Computed values

OFR2 predicts that hexagonal Mn-Sn compound Mn3Sn [P6_3/mmc] has a lattice constant a of 5.392 Å and a unit-cell parameter c of 4.279 Å. When it is measured, a = 5.66, c = 4.53 Å (hexagonal DO19). DFT (LDA) predicts that 1T-GeI2 has a lattice constant a of 4.146 Å and a unit-cell parameter c of 6.647 Å. As measured, it has a = 4.249 Å (CdI2 type). HSE06+D3 predicts that triclinic C14H14N4O6 [P-1] has a lattice constant a of 3.749 Å, a unit-cell parameter b of 7.428 Å, a unit-cell parameter c of 12.34 Å, a ρ of 1.631 g/cm^3, a ⟨d_NN⟩ of 1.134 Å and a shortest N–neighbor distance in the first coordination shell of 1.017 Å. When it is measured, a = 3.671, b = 7.603, c = 12.478 Å (single crystal, 100 K, single-crystal X-ray diffraction, on the paper's own axes). DFT (r2SCAN) gives rhombohedral ordered ZnS0.5Te0.5 [R3m] a lattice constant a of 4.076 Å, a unit-cell parameter c of 19.98 Å, a ρ of 5.034 g/cm^3 and a ⟨d_NN⟩ of 2.415 Å. DFT (r2SCAN) gives Au substituting for Ni in Mg4NiCu2 [R-3m] (1 in 4) a lattice constant a of 4.391 Å, a unit-cell parameter c of 21.19 Å, an average distance from the impurity site to the 14 nearest atoms of 2.876 Å and a volume change per atom of 1.707 %. hybrid DFT (HSE06) gives monoclinic Al2GeSiO7 [Cc] a lattice constant a of 7.075 Å, a unit-cell parameter b of 7.694 Å and a unit-cell parameter c of 9.553 Å. DFT (r2SCAN) predicts that tetragonal Ru-Ni-Al compound RuNi4Al5 [P4/mmm] (-0.75% uniaxial strain along [001]) has a lattice constant a of 2.935 Å, a unit-cell parameter c of 14.00 Å, a ρ of 6.481 g/cm^3, a ⟨d_NN⟩ of 2.498 Å, a shortest Ni–neighbor distance in the first coordination shell of 2.481 Å and a first-shell Ni bond distance (max.) of 2.935 Å. DFT (r2SCAN) predicts that tetragonal titanium nickel silicide (TiNiSi2) [P4/nmm] has a lattice constant a of 3.575 Å, a unit-cell parameter c of 8.281 Å, a ρ of 5.106 g/cm^3 and a ⟨d_NN⟩ of 2.440 Å. r2SCAN+D3(BJ) predicts that monoclinic ZrTe2S6 [C2/m] (-3% biaxial strain in the (001) plane) has a lattice constant a of 11.70 Å, a unit-cell parameter b of 3.635 Å, a unit-cell parameter c of 10.71 Å, a ρ of 4.277 g/cm^3, a ⟨d_NN⟩ of 2.598 Å and a shortest Zr–neighbor distance in the first coordination shell of 2.566 Å. OFR2 predicts that cubic Au-Hf-Al compound Au2HfAl [Fm-3m] has a lattice constant a of 6.538 Å. As measured, Au2HfAl (Fm-3m) has a = 6.55 Å (Cu2AlMn type, from two-phase alloy of this nominal composition, X-ray powder diffraction). DFT (r2SCAN) gives Cd substituting for Al (next to 11 Mo and 1 Nb) in NbMo11Al4 [Amm2] (1 in 8) a lattice constant a of 4.982 Å, a unit-cell parameter b of 9.959 Å, a unit-cell parameter c of 9.958 Å, an average distance from the impurity site to the 12 nearest atoms of 2.824 Å and a volume change per atom of 0.954 %. DFT (r2SCAN) predicts that HfTiAuCu [P4mm] has a lattice constant a of 3.302 Å, a unit-cell parameter c of 6.135 Å, a ρ of 12.09 g/cm^3, a ⟨d_NN⟩ of 2.745 Å and a minimum atomic pair distance r_min of 2.740 Å. DFT (r2SCAN) gives orthorhombic titanium chromium niobium oxide (TiCr2NbO8) [C222] (at 1.5 GPa) a lattice constant a of 5.372 Å, a unit-cell parameter b of 9.463 Å, a unit-cell parameter c of 5.362 Å, a ρ of 4.541 g/cm^3, a ⟨d_NN⟩ of 1.924 Å and a shortest O–neighbor distance in the first coordination shell of 1.895 Å. r2SCAN+D3(BJ) predicts that trigonal W2MoS5Te [P3m1] has a lattice constant a of 3.226 Å and a unit-cell parameter c of 19.03 Å. DFT (r2SCAN) predicts that the point defect Cd_{Zn} in hexagonal manganese zinc nitride (Mn4ZnN3) [P6_3/mmc] (25% Cd) has a lattice constant a of 2.954 Å, a unit-cell parameter c of 23.00 Å, an average distance from the impurity site to the 12 nearest atoms of 2.934 Å and a volume change per atom of 1.814 %. r2SCAN+rVV10 gives orthorhombic GeSe (-1% uniaxial strain along [010]) a lattice constant a of 11.02 Å, a unit-cell parameter b of 3.765 Å, a unit-cell parameter c of 4.582 Å, a ρ of 5.300 g/cm^3, a ⟨d_NN⟩ of 2.552 Å and a shortest Se–neighbor distance in the first coordination shell of 2.552 Å. Experimentally, GeSe (orthorhombic Pnma) has a = 10.828, b = 3.834, c = 4.382 Å (300 K, Pnma setting, powder XRD, on the paper's own axes). Experimentally, unstrained GeSe (orthorhombic, Pnma) has a density of 5.52 g/cm³. DFT (r2SCAN) predicts that trigonal ordered In0.25Al0.75P [P3m1] has a lattice constant a of 3.937 Å, a unit-cell parameter c of 12.97 Å, a ρ of 3.047 g/cm^3 and a ⟨d_NN⟩ of 2.392 Å. DFT (r2SCAN) predicts that monoclinic rubidium potassium indium chloride (RbK2InCl4) [P2/m] has a lattice constant a of 7.800 Å, a unit-cell parameter b of 4.513 Å, a unit-cell parameter c of 7.882 Å, a ρ of 2.664 g/cm^3, a ⟨d_NN⟩ of 3.167 Å and a cell angle beta (conventional cell) of 109.2 °. DFT (r2SCAN) gives monoclinic ordered Hf0.25Ti0.75O2 [C2/m] a lattice constant a of 9.284 Å, a unit-cell parameter b of 6.059 Å, a unit-cell parameter c of 4.661 Å, a ρ of 5.701 g/cm^3, a ⟨d_NN⟩ of 1.966 Å and a cell angle beta (conventional cell) of 90.40 °. DFT (r2SCAN) gives AuCd-type MoPt (+3% biaxial strain in the (001) plane) a lattice constant a of 4.610 Å, a unit-cell parameter b of 2.811 Å, a unit-cell parameter c of 4.854 Å, a ρ of 15.37 g/cm^3, a ⟨d_NN⟩ of 2.802 Å and a shortest Pt–neighbor distance in the first coordination shell of 2.802 Å. In experiments on MoPt (Pmma), a = 4.475, b = 2.729, c = 4.914 Å (on the paper's own axes). In experiments on unstrained MoPt (phase not stated), the density is 15.7 g/cm³ (approximate).